{"compound": "V2MnSe4", "space_group": "C2/m", "method": "r2SCAN", "gravimetric heat capacity at constant volume (298 K) [J/g·K]": 0.347}
{"compound": "SnGa2CdAs4", "space_group": "I-42m", "method": "r2SCAN+rVV10", "volume per atom [Å^3/atom]": 25.1}
{"compound": "CoSb3 (110) (Im-3) on an InGaSb2 (100) (P-4m2) [zincblende (110)] substrate", "method": "r2SCAN+rVV10", "minimum atom–atom distance between film and substrate [Å]": 2.35, "interface dipole barrier [eV]": -0.231}
{"compound": "palladium disulfide", "space_group": "C2/m", "experiment": "PdS2 (Pbca): band gap = 0.7 eV", "method": "HSE06", "computed direct gap Eg^dir [eV]": 1.11, "computed band-gap energy (incl. SOC) [eV]": 0.87}